First-principles data

r2SCAN gives XA-type CoFe2Si a maximum on-site magnetic moment of 2.81 μB, a magnetisation μ0M of 1.42 T, a magnitude of the spin polarization at the Fermi level of 15 % and a min(E_non-FM) − EFM of 127 meV per magnetic atom. Measurements on it find a saturation moment per atom of 1.248 μB (inverse Heusler Xa (Hg2CuTi type)).